DFT results

- Y2RePt3Si4 (space group No. 115): MACE-MPA-0 (machine-learned potential) volume 17.3 Å³ per atom
- VMn2As (space group No. 225): r2SCAN volume 14.3 Å³ per atom
- KPbPuBr6 (space group P42nm): r2SCAN+U volume 39.2 Å³ per atom
- La2MgAu4Al3 (space group No. 115): r2SCAN volume 21.3 Å³ per atom
- Ga0.5In0.5TaO4 (space group P2/c), random alloy: r2SCAN volume 11.3 Å³ per atom
- In3Ga2Bi2 (space group No. 12): r2SCAN+rVV10 volume 27.4 Å³ per atom
- TiNi5P (space group No. 123): HISS volume 11.3 Å³ per atom
- InGa2BN4 (space group No. 160): PBEsol volume 11.0 Å³ per atom
- Nb3WIr2Pt6 (space group C2): r2SCAN volume 15.5 Å³ per atom
- TaVC (space group P3m1): r2SCAN volume 12.4 Å³ per atom
- In2Se3 (space group No. 9): r2SCAN+rVV10 volume 29.1 Å³ per atom; vs measured: In2Se3 (R-3m): volume 27.85 Å³/atom (diffraction)
- Ta4C2N (space group No. 166): r2SCAN volume 12.2 Å³ per atom
- Nb3Ir2Pt (space group No. 123): r2SCAN volume 16.0 Å³ per atom
- scheelite-type CaZnF4: r2SCAN volume 12.7 Å³ per atom; vs measured: volume 13.00 Å³/atom (diffraction)
- rhombohedral BN, at 3 GPa: rev-vdW-DF2 volume 8.3 Å³ per atom; vs measured: BN (F-43m) at ambient pressure: volume 5.91 Å³/atom (diffraction)
- In4P3As (space group No. 156), +0.8% uniaxial strain along [0001]: vdW-DF3-opt2 volume 26.8 Å³ per atom